| formula | space group | system | theory | remark | result | experiment |
|---|---|---|---|---|---|---|
| Zn2BeSe3 | Imm2, No. 44 | - | r²SCAN | - | electron band mass 0.18 mₑ | - |
| TiCoAl2 | Pmmm, No. 47 | in the TiCoCu2 lattice | SCAN | - | density of electronic states g(E) within roughly 0.2 eV on either side of the Fermi level 0.573 states/eV per atom; Fermi velocity averaged over the Fermi surface 3.359 10⁵ m/s | - |
| half-Heusler TiPtSn | F-43m, No. 216 | - | r2SCAN with independent particles and HSE06's gap | - | photovoltaic efficiency limit for an absorber thickness of 30 nm 8.6 % | - |
| CoI6 | P42/n, No. 86 | - | r2SCAN+U | - | maximum local magnetic moment 2.58 Bohr magnetons; spontaneous magnetization 0.00 T; energy advantage of parallel spin alignment over the best alternative arrangement -1 meV per magnetic atom | - |
| Si: silicon with 1 As added and 2 Si removed, structure dc12d5 | - | - | PBEsol | - | E − E_initial -0.74 eV | - |
| AgF | F-43m, No. 216 | - | HSE06 with spin-orbit coupling | - | HSE06 band gap including spin–orbit coupling 1.73 eV; signed inversion gap at the HSE06 level (positive if normal, negative if inverted) 1.73 eV; HSE06 topological band gap 0.00 eV | - |
| Bi2Se3 | R-3c | - | r²SCAN | - | ρ 6.91 g/cm^3; energy above the convex hull of competing phases 65 meV/atom; cohesive energy 2.80 eV/atom | Bi2Se3 (R-3m): density 7.51 g/cm³ (298 K), cohesive energy 2.62 eV per atom (heats of formation) |
| Mg-doped GaP (10^18.3 cm⁻³) grown at 900 °C with an anion share of 0 | - | - | r2SCAN | - | log10 hole carrier concentration (cm-3) 18.20; acceptor level above the valence band maximum 0.0392 eV; dopant supersaturation -0.0892 eV | - |
| IrReAs2Te2 | P21, No. 4 | - | HSE06 | - | computed smallest valence-to-conduction band separation at the same k-point 1.09 eV; computed Eg (with SOC) 0.92 eV | - |
| MgAl2O4 spinel | Fd-3m | -3% biaxial strain in the (001) plane | PBEsol | - | electron band mass 0.38 mₑ | - |
| Cs2P2S6 | Immm | - | r2SCAN+rVV10 | - | ρ 2.94 g/cm^3; energy above the convex hull of competing phases -66 meV/atom; cohesive energy 3.56 eV/atom | - |
| Na3As-type Na3Sb | - | +1% isotropic strain within the (0001) plane | PBEsol | - | direction-averaged hole mass mh (harmonic mean) 0.176 mₑ; elastic strain energy 0.438 meV/atom; direction-averaged in-plane stress σip (positive for tension) 0.562 GPa | - |
| HfNb2V6 | P-3m1, No. 164 | spin polarisation off | PBE | - | ρ 7.94 g/cm^3; cohesive energy 5.87 eV/atom; N(EF) 2.15 per eV per atom | - |
| Ni2CoTeO6 | R-3, No. 148 | - | r²SCAN | - | total magnetic moment per atom 0.0 μ_B/atom | - |
| FeWCl6 | Cm | - | r2SCAN+U+rVV10 | - | total magnetic moment per atom 0.5 μ_B/atom | - |
| Ca3Fe2O5Br2 | I4/mmm, No. 139 | - | r2SCAN+U | - | maximum local magnetic moment 3.76 Bohr magnetons; spontaneous magnetization 0.00 T; energy advantage of parallel spin alignment over the best alternative arrangement -319 meV per magnetic atom | - |
| CuSeO3 | P4/nmm | - | r2SCAN+rVV10 | - | cell volume per atom 14 Å3/atom | CuSeO3 (P-1): volume 13.20 Å³/atom (diffraction) |
| Li3In2 | R-3m, No. 166 | - | PBEsol | - | phonon-limited basal-plane resistivity at 300 K 10.11 uOhm cm; c-axis resistivity due to electron-phonon scattering at 300 K 15.70 uOhm cm; electron-phonon coupling constant λ 0.315; electronic mean free path at T = 300 K 14.86 nm | - |
| InAlN2 | I-42d, No. 122 | - | LDA | - | formation enthalpy -0.9 eV/atom | - |
| NbOCl2F | Cmcm, No. 63 | - | r2SCAN+rVV10 | - | cell volume per atom 22 Å3/atom | - |
| Ni2P | Fm-3m, No. 225 | - | r²SCAN | - | computed energy band gap 0.0 eV | Ni2P (P-62m): band gap 0 eV (metallic, no gap) |
| Th7Au3 | P63mc, No. 186 | - | r²SCAN | - | formation enthalpy -0.4 eV/atom | - |
| orthorhombic GeS | Pnma, No. 62 | atomically thin sheet, layer count 2 | rev-vdW-DF2 | - | cleaving energy 0.5 J/m^2 | - |
| MnTaBr6 | P-31m, No. 162 | - | r2SCAN+U | the magnetic order is undecided | total magnetic moment per atom 0.5 μ_B/atom | - |